Simulation summary

Calculations on HfSiO4 [P-3m1] with PW91 yield a calculated Eg (direct) of 3.975 eV.
Experimentally, MgZnO2 (alloy, P63mc) has a band gap of 4.5 eV (film). With DFT-PBEsol, we obtain for MgZnO2 [P3m1] a calculated Eg (direct) of 1.726 eV.